Computed values

LiMn5CoP4 in Amm2 by r²SCAN → net magnetic moment 1.08 μB per atom
Na2Si3O7·H2O in P2_1/c by r²SCAN → elastic constant (C46) 2.9 GPa
Cd2SeS in P-4m2, temperature: 300 by r²SCAN → lattice thermal conductivity in its best direction at 300 K by the Boltzmann equation in r2SCAN 9.03 W/(m K), mean lattice thermal conductivity with one isotope of each element at 300 K by the Boltzmann equation in r2SCAN 9.18 W/(m K), share of the heat-carrying phonons' scattering that is by four-phonon collisions in r2SCAN at 300 K 37 %, free path beyond which half of the heat is carried at 300 K by the Boltzmann equation in r2SCAN 230.0 nm, lattice thermal conductivity along a at 300 K by the Boltzmann equation in r2SCAN 9.03 W/(m K), lattice thermal conductivity along b at 300 K by the Boltzmann equation in r2SCAN 9.03 W/(m K)
Mg2SnI6 in P-31m by HSE06 → computed band gap 3.17 eV
BaMnSnF6 in P3 by r2SCAN+U → rms displacement along one axis at 298 K (Ba) 0.107 Å, rms displacement along one axis at 298 K (Mn) 0.111 Å, rms displacement along one axis at 298 K (Sn) 0.110 Å, rms displacement along one axis at 298 K (F) 0.139 Å
NaCd4SbP2 in R-3m by HSE06 → computed band gap 0.26 eV
NiMn5O4(BO3)2 in Pmc2_1 by r2SCAN+U → electrons per atom (filled shells, Ni 3d) 8.2, band centre from the valence band top (filled shells, Ni 3d) -3.88 eV, electrons per atom (filled shells, Mn 3d) 5.1, band centre from the valence band top (filled shells, Mn 3d) -3.50 eV, electrons per atom (filled shells, B 2p) 1.0, band centre from the valence band top (filled shells, B 2p) -6.24 eV
LiMg3Ga3 in C2/m, (001) surface by r²SCAN (remark: perhaps lowered by a distortion) → surface energy 0.67 J/m²
Mg6SnO8 in Fm-3m, F_O defect, Wyck. 24e, frac. coords 0.24 0 0, defect's lowest-energy growth limit by r2SCAN with HSE06 band edges (remark: further charges may be stable; The perfect crystal gains by a distortion that a defect or a carrier set off in another calculation, so it is probably unstable at 0 K, and these numbers are for the undistorted form) → formation energy with Fermi level at valence band top (charge +1) -2.23 eV, formation energy with Fermi level at valence band top (charge -1) 7.79 eV
Gd(TeO3)F in P2_1/m by r²SCAN → effective density of valence states at 300 K 2e+20 per cm³, distance to the next valence band of its spin 0.00 eV, distance to the valence top of the other spin 0.03 eV
Sr20Ta8O39 in P1 by r²SCAN → formation energy -3.19 eV per atom
Ca2LuPt7P3 in I-4m2 by r²SCAN → density of states within about 0.4 eV of the Fermi level 0.294 states/eV per atom
arsenic dioxide (AsO2) in Pnma, 2D sheet, number of layers: 2 by PBEsol+D3(BJ) → surface electron affinity 5.08 eV
Fe3S in I-4 by r²SCAN → mean Bader basin volume (Fe) 11.1 Å³, mean Bader basin volume (S) 15.7 Å³
InGa7N8 in Cm, at 600 K by r²SCAN → lattice thermal conductivity (a) 38 W/(m K), lattice thermal conductivity (b) 42 W/(m K), lattice thermal conductivity (c) 39 W/(m K)
cubic ScAl3(111) on top of tetragonal TeO2(101) by r2SCAN+rVV10 (remark: this method failed a lab check: work of separation) → work of separation 2.94 J/m²
Cs3Dy2YTe6 in C2/m by r2SCAN+rVV10 shifted to the HSE06 gap → refractive index at long wavelengths 2.46, electronic permittivity 6.07, refractive index at 589 nm 2.74, birefringence at long wavelengths 0.105, birefringence at 589 nm 0.196, onset of direct absorption at 1 per μm 2.83 eV
K4Ti2(O2)2F8·H2O in C2/c by r²SCAN → mean Bader charge (K) 0.90 e, mean Bader charge (Ti) 2.40 e, mean Bader charge (O) -0.73 e, mean Bader charge (H) 0.61 e, mean Bader charge (F) -0.75 e
Sr3Co2O4Cl2 in I4/mmm by r2SCAN+U and HSE06 → strongest infrared line 310 cm-1, strongest infrared line's intensity 2555 km/mol, total infrared intensity 5664 km/mol, highest polar longitudinal frequency 593 cm-1
Au2TiIn in Fm-3m by r²SCAN → highest mode slope 3.3 cm-1/GPa, highest mode Gruneisen parameter 2.90, least Gruneisen parameter of modes from 50 cm-1 2.9, bulk modulus 131 GPa
L12 Fe3Ge by r²SCAN → largest atomic moment 2.73 μB, magnetisation 1.85 T, size of the spin polarisation at Fermi level 19 %, lead of parallel spins over the best other order 157 meV per magnetic atom [experiment: ordered moment = 2.2 μB (for Fe, by magnetisation measurements), saturation moment per atom = 1.65 μB (cubic)]
Ti3FeRh2 in Cmmm by r²SCAN → site moments (Fe) 1.90 μB, site moments (Rh) 0.21 μB
NbCuSi in P4/nmm by the RPA on a reaction (on r2SCAN's orbitals, with some energies from r2SCAN) (remark: with the correction of another form of a product) → energy given off on taking up solid S by the RPA 1.39 eV per S atom
NaAgCdSeS in P3m1, 1 + 1 superlattice by PET-OMAD-S (machine-learned potential) → volume 22.3 Å³ per atom